DFT results

As measured, ScS (Fm-3m) has a superconducting temperature of 4.8 K (by specific heat, on a polycrystal). Calculations on scandium monosulfide (ScS) (space group P63/mmc) with isotropic Eliashberg theory in PBEsol yield a superconducting critical temperature T_c from the isotropic Eliashberg equations of 0.2 K.

Calculations on AcLaTe (space group I4/mmm) with isotropic Eliashberg theory in PBEsol yield a superconducting critical temperature T_c from the isotropic Eliashberg equations of 3.6 K.